Simulation summary

We ran r²SCAN on tetragonal Mg-Zr-Al compound MgZrAl2 (P4/mmm, No. 123) and found that its mean atomic volume is 18.3 Å3/atom.

When cinnabar (HgS) (P3221) is calculated with MS-B86bl (remark: doubtful: it relaxed to a cell whose proportions differ from the given one's by over 8%), the mean atomic volume is 34.7 Å3/atom. Experiment gives it a volume of 23.55 Å³/atom (diffraction).

We ran optPBE-vdW on Si2TiS3Se3 (P3m1) and found that its mean atomic volume is 21.0 Å3/atom.

When hexagonal Ba-Ag compound BaAg2 (P6/mmm, No. 191) is calculated with r²SCAN, the mean atomic volume is 29.7 Å3/atom. As measured, BaAg2 (Imma) has a volume of 28.16 Å³/atom (diffraction).

When monoclinic Pt(NH3)2(OH)Cl·H2O (P21/c, No. 14) is calculated with r²SCAN+rVV10, the mean atomic volume is 9.5 Å3/atom.

We ran r²SCAN on trigonal Ac2H2TeS (P-3m1, No. 164) and found that its mean atomic volume is 22.9 Å3/atom.

We ran MACE-MPA-0 (machine-learned potential) on rhombohedral cadmium aluminum bismuth oxide Cd2AlBiO6 (R3, No. 146) and found that its mean atomic volume is 12.9 Å3/atom.

When cubic Rb3OBr (Pm-3m, No. 221) is calculated with r²SCAN+rVV10, the mean atomic volume is 31.9 Å3/atom.

We ran r²SCAN on monoclinic silver niobium oxide Ag5Nb8O24 (P2/m, No. 10) and found that its mean atomic volume is 15.3 Å3/atom.

When monoclinic Mo2O3(PO4)2 (P21/m, No. 11) is calculated with r²SCAN, the mean atomic volume is 13.9 Å3/atom. Measurements on Mo2O3(PO4)2 (Pnma) find a volume of 13.79 Å³/atom (diffraction).

We ran PBEsol on HfNbTaTiC4 (P-1) and found that its mean atomic volume is 11.0 Å3/atom.

We ran r²SCAN on rhombohedral americium hafnium oxide Am6HfO12 (R-3, No. 148) and found that its mean atomic volume is 14.6 Å3/atom.

When hexagonal Y-In compound Y5In3 (P63/mcm, No. 193) is calculated with r²SCAN, the mean atomic volume is 29.4 Å3/atom.

We ran r²SCAN on hexagonal AlBS3 (P63, No. 173) and found that its mean atomic volume is 24.8 Å3/atom.

We ran r²SCAN on orthorhombic Sc-Ni-Al compound ScNi6Al6 (Immm, No. 71) and found that its mean atomic volume is 12.9 Å3/atom.

We ran r²SCAN on rhombohedral La-Y-Ir compound La3YIr8 (R3m, No. 160) and found that its mean atomic volume is 18.8 Å3/atom.

When orthorhombic Cu2MgSiSeS3 (Pmn21, No. 31) is calculated with r²SCAN, the mean atomic volume is 19.4 Å3/atom.

We ran r²SCAN+rVV10 on Na4Bi3VSe8 (R-3m) and found that its mean atomic volume is 25.1 Å3/atom.

When triclinic KScGeBr3Cl3 (P1, No. 1) is calculated with PBEsol, the mean atomic volume is 31.0 Å3/atom.

When monoclinic platinum silicide PtSi (C2/m, No. 12) is calculated with r²SCAN+SOC, the mean atomic volume is 15.7 Å3/atom. In the lab, PtSi (Pnma) shows a volume of 14.95 Å³/atom (diffraction).

We ran r²SCAN on monoclinic Ag2GeTe3 (Cc, No. 9) and found that its mean atomic volume is 31.3 Å3/atom.

When triclinic Er(ClO4)3·H2O (P-1, No. 2) is calculated with r²SCAN, the mean atomic volume is 12.4 Å3/atom.

We ran optB88-vdW on hexagonal barium calcium arsenide BaCaAs2 (P-6m2, No. 187) (uniaxially strained by +2% along [1-100]) and found that its mean atomic volume is 31.9 Å3/atom.

When monoclinic rubidium tungsten oxide Rb2WO4 (C2/m, No. 12) is calculated with r²SCAN, the mean atomic volume is 20.4 Å3/atom. When Rb2WO4 (C2/m) is measured, the volume is 20.38 Å³/atom (diffraction).